First-principles data

crystal & space group & method & remark & result & experiment \\
\hline
LiBi & P4/mmm & r2SCAN+D4 & - & calculated band gap 0.0 eV & band gap = 0 eV (α, L1_0, a metal, no gap) \\
sulvanite-type Cu$_3$TaSe$_4$ & P$\bar{4}$3m & r2SCAN+rVV10 & - & energy of formation -0.6 eV per atom & - \\
orthorhombic O4 Sc1 V1 & Cmcm & hybrid DFT (HSE06) & - & calculated least direct gap 4.64 eV & O4 Sc1 V1 (I41/amd): optical gap = 3.49 eV (77 K, lowest band of the luminescence excitation spectrum) \\
orthorhombic Au1 Cl1 Te2 & Cmcm & r2SCAN+rVV10 & - & energy of formation -0.3 eV per atom & - \\
rhombohedral C3 Cr2 N6 & R$\bar{3}$c & DFT (r2SCAN) & - & energy of formation -0.3 eV per atom & - \\
trigonal Cr1 O6 Te1 Yb1 & P$\bar{3}$1c & a test of r2SCAN+U's magnetic order (no splitting calculated) & - & mean altermagnetic splitting in HSE06 0.000 eV & - \\
cubic Cr1 Fe4 Si3 & Im$\bar{3}$m & DFT-PBE & - & density 6.97 g/cm³; energy above competing phases 25 meV/atom; cohesive energy 5.07 eV/atom & - \\
trigonal B1 In1 P1 Sb1 & P3m1 & DFT-PBEsol & without LO-TO splitting & top optical phonon 813 cm⁻¹ & - \\